wolframite TaInO4, Zn dopant on an In site, x_Zn = 12.5% | PBEsol (remark: doubtful: the moment doesn't fit the electron count, so bands are partly filled on this k-mesh) | total magnetic moment per cell: 0.852 Bohr magnetons | largest local spin magnetic moment μ_spin: 0.083 Bohr magnetons
cubic Li3K5O4 [P-43m, No. 215] | MACE-MPA-0 (machine-learned potential) | maximum zone-centre vibrational frequency of the computational cell: 361.6 1/cm
rhombohedral PdPt2Ca3Sr [R-3m, No. 166], R-3m ordered phase, 25% dissimilar pairs | HSE06 | theoretical bandgap: 0.00 eV
epsilon-W2C, evaluated at temperature T = 600 K | r2SCAN | cutoff frequency for 50% of the phonon heat transport: 85 1/cm | cutoff frequency for 90% of the phonon heat transport: 158 1/cm
orthorhombic SnPbS2 [Pmc21, No. 26] | HSE06+D3 | theoretical direct band gap: 1.46 eV | density ρ: 6.75 g/cm³ | energy relative to the most stable decomposition products: -3 meV per atom; vs expt.: SnPbS2 (teallite, Pnma): density 6.501 g/cm³
chalcopyrite AlCuS2 [I-42d, No. 122] | r²SCAN+D4 | lattice parameter a: 5.274 angstrom | c-axis lattice parameter: 10.440 angstrom; vs expt.: a = 5.334, c = 10.444 Å
tetragonal Ag5Te4 (310) [I4/m, No. 87] | r²SCAN+rVV10 | surface energy γ: 0.44 J/m²
triclinic NiCuSe2 [P-1, No. 2] | r2SCAN | plasma frequency: 1.93 eV | vF,rms: 2.70 ×10⁵ m/s | ρ·λ: 38.4 ×10⁻¹⁶ Ω m² | minimum plasma energy ħω_p: 1.55 eV | ωp,max: 2.29 eV | figure of merit ρλ along the optimal transport axis: 29.8 ×10⁻¹⁶ Ω m²
monoclinic AgCs2P2O7 [Cc, No. 9] | r2SCAN | formation energy: -2.08 eV atom⁻¹
triclinic CaAsP2 [P-1, No. 2] | HSE06 | average volume per atom: 21.2 Å^3/atom
Cu2PdCl4 [I4/m] | r2SCAN | average volume per atom: 22.7 Å^3/atom
tetragonal Ag3LaCa2 [P4/mmm, No. 123] | r2SCAN | Vzz at the Ca nucleus: 0.22 ×10²¹ V/m² | Ca quadrupolar asymmetry parameter ηQ: 0.00 | size of the Ca NMR quadrupolar coupling CQ: 0.218 MHz | maximum calcium nuclear quadrupole resonance (NQR) frequency: 0.047 MHz | Vzz at the La nucleus: -5.54 ×10²¹ V/m² | La quadrupolar asymmetry parameter ηQ: 0.00
CsTl2ZnCl5 [I4/mcm] | r²SCAN+rVV10 shifted to the HSE06 gap | E_onset (direct absorption, α = 1/μm): 4.50 eV | theoretical absorption threshold measured from the band-gap energy: 0.12 eV | E_onset (direct absorption, α = 10/μm): 5.01 eV | optical absorption coefficient for vertical transitions at a wavelength of 589 nm: 0.00 per μm | ideal solar cell efficiency for a 0.5 μm thick absorber with direct absorption only: 0.0 %
orthorhombic Ba2Ge (100) [Pnma, No. 62], terminated by Ba over Ba | r2SCAN | half the trace of the surface stress tensor (tensile positive): 0.9 N/m
monoclinic Au3Cu3Pt2 [P2/m, No. 10], P2/m ordered phase, 53% dissimilar pairs | PBEsol | formation energy: -0.03 eV atom⁻¹
orthorhombic SnTi3 (110), terminated by Ti over Sn | r2SCAN | sphere-integrated magnetic moment of the topmost titanium atoms: 0.99 Bohr magnetons
rhombohedral ReCoF6 [R-3, No. 148] | HSE06 | maximum magnitude of the atomic-sphere moment μ(Co): 2.65 Bohr magnetons | maximum magnitude of the atomic-sphere moment μ(Re): 1.51 Bohr magnetons
cubic AlTiSc2 [Fm-3m, No. 225] | r2SCAN | density of electronic states g(E) within roughly 0.2 eV on either side of the Fermi level: 0.804 states/eV per atom | mean Fermi velocity ⟨vF⟩: 2.783 10⁵ m/s | spin polarization ratio near the Fermi energy: 1.41 % | largest local spin magnetic moment μ_spin: 2.086 Bohr magnetons
orthorhombic GaAuCuLaGe [Imm2, No. 44], superlattice period 1 + 1 | PBEsol | formation energy: -0.61 eV atom⁻¹
Sr2AgZn2 [C2/m] | r2SCAN | shear modulus: 13.6 GPa | Young's modulus: 35.6 GPa | lateral contraction ratio ν: 0.31 | density ρ: 4.90 g/cm³ | bulk modulus B: 29.6 GPa | universal anisotropy index A^U: 0.33
alpha-Al2O3, complex of a Ti dopant on an Al site and a Zr dopant on an Al site | r2SCAN | minimum computed energy of the pair at 3.85 Å relative to the pair at its shortest separation (total charge +2): 0.06 eV
rhombohedral NiSnB2O6 [R-3, No. 148] | r²SCAN+U | density ρ: 5.17 g/cm³ | energy relative to the most stable decomposition products: -30 meV per atom
trigonal TbPbKBr6 [P-31c, No. 163] | HSE06 (remark: 4f levels left out) | theoretical bandgap: 5.01 eV
orthorhombic WTaB2 [Amm2, No. 38], spin-orbit: if heavy | Eliashberg theory (on r²SCAN's linear response, with PBEsol's spin-orbit correction) | isotropic Eliashberg Tc (r2SCAN, SOC-corrected where applicable): 2.9 K | superconducting transition temperature from anisotropic Eliashberg theory in r2SCAN, including any correction for spin-orbit coupling: 3.0 K | electron-phonon coupling strength: 0.55 | logarithmic average phonon frequency ω_log: 26.1 meV | r2SCAN electronic specific heat coefficient γ, including any spin-orbit correction: 4.91 mJ/(mol K²) | defect-free London length λL calculated with r2SCAN, including the spin-orbit correction if any: 40 nm